Calculations on HfSbSiSe₆ (#2) with r2SCAN+rVV10 yield a formation energy of -0.72 eV/atom.
With r²SCAN, we obtain for Ag₂CrO₄ (#227) a G-modulus of 15.0 GPa, a Young's modulus E of 42.7 GPa, a transverse contraction ratio of 0.43, a theoretical density of 6.06 g/cc, a K of 95.0 GPa and a universal anisotropy index A^U of 0.08. In the lab, Ag2CrO4 (Pnma) shows a density of 5.63 g/cm³ (298 K) and a bulk modulus of 52 GPa (powder, 295 K, X-ray diffraction in a diamond-anvil cell to 3.5 GPa).
Calculations on Th on Ca's site in Ca2ThSi8O20 (I422) (in the growth that favours it most) with r2SCAN with HSE06 band edges (remark: further charges may be stable) yield a midgap formation energy of -0.05 eV.
With r²SCAN, we obtain for Ca₂Pd₅InAl₂ (#127) a bare Drude plasma energy of 4.15 eV, a lowest principal unscreened plasma frequency of 3.88 eV, an energy of the lowest plasmon mode of 10.51 eV, a −Re(ε)/Im(ε) at a wavelength of 633 nm of 0.87, a solar-weighted absorptance of an optically thick sample of 32 % and a visible light transmittance of a 10 nm film of 38 %.
With r2SCAN+U and HSE06, we obtain for Sr₄V₄O₁₁ (#6) a total (electronic + ionic) dielectric constant of 33.2.
With r²SCAN, we obtain for Fr₄Cu₃F₁₀ (#12) an energy above hull (E_hull) of 4 meV atom⁻¹, a theoretical density of 6.49 g/cc and an energy of formation including the spin-orbit interaction of -2.382 eV/atom.
Calculations on the 237Np Mössbauer effect in Rb₂TlNpBr₆ (#14) with r²SCAN yield a Np isomer shift relative to NpAl₂ of 29 mm/s.
Calculations on VCo₃Al₂ (#123) with TASK yield a density of electronic states g(E) within roughly 0.2 eV on either side of the Fermi level of 0.540 states/eV per atom, a spin polarization around the Fermi energy of 81.22 % and a maximum site-projected spin moment of 1.050 μB.
With r2SCAN with HSE06's shift, we obtain for amorphous Ge₈Si₂₆As₂₂Se₄₄ (remark: a learned potential made the glass; this method failed a lab check: Tauc gap, between like materials) a calculated E_Tauc of 1.794 eV.
Calculations on amorphous As44Si20Se36 with r2SCAN+rVV10 (remark: a learned potential made the glass) yield a mass per unit volume of 3.90 g/cc.
Calculations on F on Se's site in YCuSe2 (C2/m) (site 4i at 0.38 0 0.71) with HSE06 yield a (+/-) level relative to the valence band maximum of 1.76 eV and a (+/-) level's depth below the conduction band minimum of 0.21 eV.
With r²SCAN, we obtain for Ba2Ag4Ga3Al (P-4m2) a Re εr at 633 nm wavelength of -13 and an Im(ε) at 633 nm of 15.
With r2SCAN+rVV10, we obtain for I41/amd YSi2(103) on Pnma Sr2Si(010) a minimum interfacial distance of 2.35 Å and an interfacial dipole of 2.02 eV.
With r2SCAN+U shifted to the HSE06 gap, we obtain for Bi₁₁Co₂O₂₀ (#1) a n (λ = 589 nm, E at 62° to c) of 2.46, a refractive index at 589 nm in a direction 33° from the b axis of 2.54 and a n(589 nm) at 19° from the a axis of 2.64.
Calculations on Ca₂MgBeSb₂H₂ (#156) (superlattice period 1 + 1) with PBEsol yield a total (electronic + ionic) dielectric constant of 19.8.
Calculations on VOF₃ (#14) with r2SCAN+rVV10 yield an energy cost of exfoliation per unit area (ΔE_exf) of 14.9 meV/Å², an energy cost per atom of exfoliating a layer of 35 meV atom⁻¹, a depth of the monolayer valence band maximum below the vacuum level of 10.26 eV, a monolayer electron affinity of 6.39 eV and a monolayer thickness excluding van der Waals radii of 4.45 Å.